Simulation summary

Experimentally, GeS2 (I-42d) has a = 5.48, c = 9.14 Å (II). Experimentally, GeS2 (orthorhombic, Fdd2) has a density of 2.94 g/cm³ (single crystal).
Task: estimate the DFT-PBEsol result for GeS2-II.
Answer: density 3.238 g/cm³, mean distance to the nearest neighbour 2.229 Å, lattice constant a 5.580 Å, lattice constant c 9.009 Å and mean distance from the S site to its 2 nearest neighbours 2.229 Å

Task: estimate the DFT (LDA) result for MgZnSe2 in P3m1 (-0.5% biaxial strain in the (0001) plane).
Answer: computed band gap 1.60 eV

Task: estimate the DFT-r2SCAN result for CaFe2AsP in P4/mmm.
Answer: shear modulus 31 GPa and Young's modulus 81 GPa

Task: estimate the PET-MAD-S 1.6 (machine-learned potential) result for fluorite-type SrCl2 ((110) biaxial strain, ε = -0.5%).
Answer: energy relative to the unstrained cell 0.254 meV/atom and mean in-plane stress, positive in tension -0.291 GPa

Task: estimate the DFT-r2SCAN result for Mg3N2 in R-3c.
Answer: shear modulus 86 GPa and Young's modulus 208 GPa

Q: What does DFT-HSE06 give for LaMg3Sb3 in R-3?
A: The computed least direct gap is 1.75 eV.

Task: estimate the DFT-r2SCAN result for Gd3Tm3AuBi2 in P-62m.
Answer: formation energy -0.80 eV/atom

Task: estimate the DFT-PBE result for LuMg2 in P4/nmm.
Answer: volume 24.9 Å³/atom

Measurements on Ir (Fm-3m) at ambient pressure find an electron–phonon coupling constant of 0.33 (by McMillan's formula, from Tc and Debye temperature, assuming mu* = 0.13).
Task: estimate the DFT-r2SCAN result for fcc Ir in Fm-3m (at 2.5 GPa).
Answer: electron-phonon coupling constant λ 0.420 and electrons' mean free path at 300 K 8.795 nm

Experimentally, BaWO4 (I41/a) has a density of 6.4 g/cm³ (tetragonal).
Task: estimate the DFT-r2SCAN result for scheelite-type BaWO4 in I41/a.
Answer: density 6.33 g/cm³, energy above competing phases -91 meV/atom and cohesive energy 6.44 eV/atom

Task: estimate the r²SCAN+rVV10 result for BeMnSe2 in I-42d.
Answer: largest atomic moment 4.22 μB, magnetisation 0.00 T and lead of parallel spins over the best other order -107 meV per magnetic atom

Q: What does DFT-r2SCAN give for KRh2Te2 in I4/mmm (no spin)?
A: The density is 6.61 g/cm³, the cohesive energy is 3.78 eV/atom and the states at Fermi level is 0.86 per eV per atom.

In experiments on SnO2 (P42/mnm), the band gap is 3.5 eV (rutile).
Q: What does DFT-PBE give for rutile SnO2 in P42/mnm?
A: The computed band gap is 0.98 eV.

Q: What does r²SCAN+rVV10 give for KBiHfS4 in P21/m?
A: The volume is 28.0 Å³/atom.

Task: estimate the DFT-r2SCAN result for HfCu2Si2 in I4/mmm.
Answer: density 8.57 g/cm³, energy above competing phases 21 meV/atom, cohesive energy 5.09 eV/atom and states at Fermi level 0.21 per eV per atom

Q: What does r²SCAN, of the electrons alone give for InC2N3 in Ama2?
A: The birefringence is 0.626 and the refractive index is 2.175.

Experiment gives In (I4/mmm) a resistivity of 8.33 μΩ cm (in the basal plane, 298 K), a resistivity of 7.94 μΩ cm (along c, 298 K) and an electron–phonon coupling constant of 0.69 (by McMillan's formula, inverted McMillan formula from Tc and the Debye temperature).
Q: What does DFT-r2SCAN give for face-centered tetragonal In?
A: The resistivity from phonons at 300 K (in the basal plane) is 10.10 μΩ cm, the resistivity from phonons at 300 K (along c) is 10.72 μΩ cm, the electron-phonon coupling constant λ is 1.243 and the electrons' mean free path at 300 K is 7.258 nm.

Q: What does DFT-r2SCAN give for RhTaO4 in I41md?
A: The shear modulus is 94 GPa and the Young's modulus is 250 GPa.

Q: What does DFT-r2SCAN give for KZrS2 in P-3m1?
A: The density is 3.54 g/cm³, the energy above competing phases is 40 meV/atom, the cohesive energy is 4.83 eV/atom and the states at Fermi level is 0.48 per eV per atom.

Q: What does DFT-PBEsol give for wolframite-type ScTaO4 (window: 700 1400)?
A: The strongest Raman line between 700 and 1400 cm⁻¹ is 816 cm⁻¹, the scattering efficiency of the strongest Raman line between 700 and 1400 cm⁻¹ is 139.9 10⁻⁹ per cm and steradian, the scattering efficiency of all the Raman lines between 700 and 1400 cm⁻¹, longitudinal ones aside is 139.9 10⁻⁹ per cm and steradian, the share of the strongest Raman line between 700 and 1400 cm⁻¹ in the area of all above 50 cm⁻¹, longitudinal ones aside is 10 % and the highest vibration at Γ, without the longitudinal shift is 816 cm⁻¹.

Q: What does PBE+D3(BJ) give for HfSe2 in P-3m1 (lattice parameters set to HfS2 values) (remark: without LO-TO splitting)?
A: The highest zone-center phonon frequency is 239 cm-1.

Experiment gives KBr (Fm-3m) at ambient pressure a Grüneisen parameter of 1.49 (283 K). Experiment gives KBr (cubic, Fm-3m) at ambient pressure a linear thermal expansion coefficient of 43 10⁻⁶/K (single crystal).
Task: estimate the DFT-PBE result for rock-salt KBr in Fm-3m (at 6 GPa) (remark: doubtful).
Answer: mean linear thermal expansion coefficient at 300 K 13.93 10⁻⁶/K and mean Grüneisen parameter at 300 K 1.199

Task: estimate the DFT (LDA) result for an atomically thin sheet of ordered FeSe0.75Te0.25 (remark: doubtful).
Answer: density of states within about 0.2 eV of the Fermi level 0.744 states/eV per atom

Task: estimate the VASP (PBEsol with hybrid band edges) result for the 4H polytype of SiC containing 10^20 Al atoms/cm³ and 10^19.7 N atoms/cm³ as dopants after growth at 1700 °C with anion share 1.
Answer: log10 of the holes per cm³ 15.60, acceptor level 0.354 eV and supersaturation 0.0835 eV